Computed values

According to r2SCAN+D4, tetragonal ZrSiTe [P4/nmm] has a cell volume per atom of 22.6 Å³ per atom. Experiment gives ZrSiTe (P4/nmm) a volume of 21.66 Å³/atom (295 K, diffraction). According to GGA-PBEsol, tetragonal ordered Ta0.5Nb0.5N [P4/mmm] has a cell volume per atom of 10.5 Å³ per atom. According to HSEsol, monoclinic Ag2PdBr6 [C2/m] has a cell volume per atom of 28.6 Å³ per atom. According to r2SCAN meta-GGA, monoclinic CuFe2O4 [Cm] has a cell volume per atom of 10.5 Å³ per atom. At the r2SCAN meta-GGA level, Ti2CoGa8 [P4/mmm] shows a cell volume per atom of 15.1 Å³ per atom. At the r2SCAN meta-GGA level, orthorhombic BaAg3CuS3 [Cmcm] shows a cell volume per atom of 21.5 Å³ per atom. According to GGA-PBE, Sr2CuWO6 [I4/m] has a cell volume per atom of 12.8 Å³ per atom. Measurements on it find a volume of 12.32 Å³/atom (diffraction). According to optB88-vdW, LiZnP [F-43m] has a cell volume per atom of 16.1 Å³ per atom. In experiments on it, the volume is 16.08 Å³/atom (diffraction). At the r2SCAN meta-GGA level, tetragonal BaMg2SnGe [I4mm] shows a cell volume per atom of 27.1 Å³ per atom. At the PBE+D2 level, graphite (C) [P63/mmc] shows a cell volume per atom of 8.5 Å³ per atom. As measured, C (P63/mmc) has a volume of 8.82 Å³/atom (diffraction). At the optB88-vdW level, CsCl-type LuCd shows a cell volume per atom of 23.9 Å³ per atom. At the r2SCAN+rVV10 level, AgMnTe2 [Fd-3m] shows a cell volume per atom of 24.1 Å³ per atom. According to r2SCAN meta-GGA, tetragonal OsO2 [P42/mnm] (at 7.5 GPa) has a cell volume per atom of 10.5 Å³ per atom. In the lab, OsO2 (P42/mnm) at ambient pressure shows a volume of 10.75 Å³/atom (diffraction). At the PET-MAD-S 1.6 (machine-learned potential) level, hexagonal YHg2 [P6/mmm] shows a cell volume per atom of 23.9 Å³ per atom. Experimentally, YHg2 (P6/mmm) has a volume of 23.23 Å³/atom (diffraction). At the r2SCAN+rVV10 level, BaSn2S5 [Fd-3m] shows a cell volume per atom of 29.1 Å³ per atom. In experiments on BaSn2S5 (Pccn), the volume is 25.21 Å³/atom (293 K, diffraction). According to GGA-PBE, tetragonal PdIn2Sn2 [P4bm] has a cell volume per atom of 24.5 Å³ per atom.